hexagonal RbAlSi (P-6m2, no. 187); PET-MAD-S 1.6 (machine-learned potential); lowest zone-center optical phonon frequency (negative if imaginary): 87.65 cm-1
monoclinic Pb<sub>2</sub>UTeO<sub>8</sub> (P2<sub>1</sub>/c, no. 14); r2SCAN; rms vibrational amplitude of Pb in the a direction at 298 K: 0.102 Å; RMS atomic displacement (Pb, b axis, 298 K): 0.097 Å; rms vibrational amplitude of lead in the c direction at 298 K: 0.097 Å; rms vibrational amplitude of U in the a direction at 298 K: 0.073 Å; RMS atomic displacement (U, b axis, 298 K): 0.062 Å; rms vibrational amplitude of uranium in the c direction at 298 K: 0.061 Å
Zn3BeS4 (R3m); HSE06; theoretical band gap: 3.8 eV
2H-TaS<sub>2</sub>, +3% axial strain in the [1-100] direction; rVV10 (remark: without LO-TO splitting); highest optical phonon frequency at Γ: 381 cm-1; vs experiment: unstrained TaS2 (2H, P63/mmc): highest zone-centre phonon = 404 cm⁻¹ (single crystal, 300 K, Raman spectroscopy)
trigonal Ce<sub>2</sub>PoO<sub>6</sub> (P-3m1, no. 164); r2SCAN + SOC; SOC-induced valence-band spin splitting: 0.00 meV; valence-band spin-splitting strength α<sub>v</sub>: 0.00 eV Å; spin splitting of the conduction band: 0.00 meV; conduction band spin splitting parameter α<sub>c</sub>: 0.00 eV Å
orthorhombic Ca<sub>2</sub>CuZn (Amm2, no. 38); r2SCAN; worst-axis ρ<sub>0λ</sub>: 22.8 ×10⁻¹⁶ Ω m²
Sr3SnCl8 (I4/mmm); r2SCAN+rVV10; density of states effective mass for electrons: 3.4 mₑ; N<sub>C</sub> (300 K): 1.6e+20 per cm³; energy separation between the two lowest conduction bands: 0.25 eV; m<sub>h</sub>*: 1.6 mₑ; valence-band density-of-states effective mass: 2.8 mₑ; N<sub>V</sub> (300 K): 1.2e+20 per cm³
tetragonal LiCd<sub>2</sub>GaS<sub>4</sub> (I-42m, no. 121); DD-r2SCANH with spin-orbit coupling; E<sub>g</sub>^dir − E<sub>g</sub> (DD-r2SCANH): 0.00 eV
dolomite-type SrSn(BO<sub>3</sub>)<sub>2</sub> (R-3, no. 148); HSE06; theoretical E<sub>g</sub>^dir: 6.36 eV
tetragonal AgCuAl<sub>2</sub>Te<sub>4</sub> (I-4, no. 82); r2SCAN+rVV10; mean atoms-in-molecules (AIM) basin volume for Ag: 24.4 Å^3; mean atoms-in-molecules (AIM) basin volume for Cu: 17.1 Å^3; mean atoms-in-molecules (AIM) basin volume for Al: 8.6 Å^3; mean atoms-in-molecules (AIM) basin volume for Te: 42.5 Å^3
Ca3Pt2Ga2 (Pbcm); r2SCAN; modulus of rigidity: 32.3 GPa; E: 83.7 GPa; Poisson's ratio σ: 0.29; density ρ: 6.90 g/cm^3; B: 67.5 GPa; universal anisotropy index A^U: 0.26
monoclinic K<sub>2</sub>Si<sub>2</sub>O<sub>5</sub> (Cc, no. 9), potassium-site barium, 4a site at x = 0, y = 0.01, z = 0, growth conditions giving the lowest defect formation energy; r2SCAN with HSE06 band edges (remark: further charges may be stable); formation energy with the Fermi level at midgap: -0.84 eV
CoSnSi2 (P-3); r2SCAN; magnetization M: 0.0 μB/atom
orthorhombic La<sub>5</sub>RhSn<sub>2</sub> (Pbam, no. 55); r2SCAN; interband imaginary permittivity ε″ at 0.5 eV: 52; interband imaginary permittivity ε″ at 0.75 eV: 31; interband imaginary permittivity ε″ at 1 eV: 27; interband imaginary permittivity ε″ at 1.25 eV: 23; interband imaginary permittivity ε″ at 1.5 eV: 20; interband imaginary permittivity ε″ at 2 eV: 16
hexagonal La<sub>2</sub>IrPdP<sub>2</sub> (P-6m2, no. 187), 193Ir Mössbauer resonance; r2SCAN; chemical isomer shift of Ir relative to iridium metal: 0.42 mm/s
diamond cubic Si (Fd-3m), Al on Si's site next to interstitial F; HSE06; pairing energy (Al<sub>Si</sub><sup>-</sup> + F<sub>i</sub><sup>+</sup> ⇌ (Al<sub>Si</sub>–F<sub>i</sub>)<sup>0</sup>, > 0 is attractive): 1.27 eV
Ca2LaNi4Al2 (C2/m); r2SCAN (remark: metallic, and in good metals electrons carry most of the heat); bulk/shear modulus ratio: 2.56; P-wave velocity V<sub>P</sub>: 4.65 km s⁻¹; shear sound velocity: 2.36 km s⁻¹; average sound speed v<sub>avg</sub>: 2.64 km s⁻¹; Debye temperature θ<sub>D</sub>: 295 K; lower limit of lattice thermal conductivity: 0.73 W m⁻¹ K⁻¹
monoclinic La<sub>2</sub>MnTiO<sub>6</sub> (P2<sub>1</sub>/c, no. 14), (111)-oriented surface; r2SCAN; valence band maximum below the vacuum level: 4.1 eV
rhombohedral LuScN<sub>2</sub> (R3m, no. 160); PET-MAD-S 1.6 (machine-learned potential); atomic volume: 12 A^3/atom
monoclinic SrB<sub>2</sub>S<sub>4</sub> (Cc, no. 9); r2SCAN shifted to the HSE06 gap; index of refraction at 46° to the a-axis for a wavelength of 589 nm: 2.21; refractive index n along [010] at λ = 589 nm: 2.28; refractive index n for 589 nm light polarised at 26° to the c axis: 2.32
tetragonal WFe<sub>2</sub>Ni (P4/mmm, no. 123), biaxially strained by +1.6% in the (001) plane; r2SCAN; mean in-plane stress (negative in compression): 4.676 GPa
monoclinic Ba<sub>3</sub>In<sub>4</sub>Sn<sub>2</sub> (C2/m, no. 12), 119Sn Mössbauer resonance; r2SCAN; Sn isomer shift relative to CaSnO<sub>3</sub> or SnO<sub>2</sub>: 1.94 mm/s; nuclear quadrupole splitting of Sn: 0.96 mm/s; principal EFG component V<sub>zz</sub> at the Sn site: -11.5 ×10²¹ V/m²; asymmetry parameter of the electric field gradient at Sn: 0.16
Sc2Al3Ge (R-3m); r2SCAN; atomic volume: 18 A^3/atom
trigonal BaSrV<sub>4</sub>N<sub>8</sub> (P-31m, no. 162); r2SCAN; atomic volume: 15 A^3/atom
orthorhombic ScPt<sub>2</sub>Sn (Pmmn, no. 59); r2SCAN; real part of the dielectric function at 633 nm: 0.52; imaginary permittivity ε″ at 633 nm: 17
monoclinic Ba<sub>4</sub>Mn<sub>3</sub>PuO<sub>12</sub> (C2/m, no. 12); HSE06; maximum magnitude of the atomic-sphere moment μ(Pu): 3.51 μB; maximum magnitude of the atomic-sphere moment μ(Mn): 2.59 μB
thorium mononitride (100) [Fm-3m]/calcium sulfide (100) [Fm-3m]; r2SCAN+rVV10 (remark: this method failed a lab check: work of separation); work of separation per unit area: 0.729 J/m^2
triclinic C<sub>9</sub>H<sub>14</sub>O<sub>3</sub> (P-1, no. 2); r2SCAN+rVV10; occupation n_2p per C atom: 2.7; occupied C 2p band center relative to the valence band maximum: -4.74 eV; occupation n_1s per H atom: 0.6; occupied H 1s band center relative to the valence band maximum: -4.93 eV; occupation n_2p per O atom: 4.6; occupied O 2p band center relative to the valence band maximum: -3.64 eV
monoclinic Ga<sub>2</sub>S<sub>3</sub> (Cc, no. 9), at 4 GPa; r2SCAN; theoretical band gap: 2.5 eV; vs experiment: Ga2S3 (Cc) at ambient pressure: band gap = 2.8 eV
Ag2Mn3Br8 (R-3m); r2SCAN+U+rVV10; m<sub>e</sub>*: 0.31 mₑ
orthorhombic AgCuSe (Cmcm, no. 63); r2SCAN; energy above the convex hull: 42 meV atom⁻¹; cohesive energy of the solid: 3.21 eV per atom; density ρ: 6.92 g/cm^3; vs experiment: AgCuSe (eucairite): density = 7.91 g/cm³ (X-ray density from cell)
2H-VTe<sub>2</sub>; TM (remark: doubtful: it includes the strain energy of another functional's geometry); E<sub>f</sub>: -0.4 eV per atom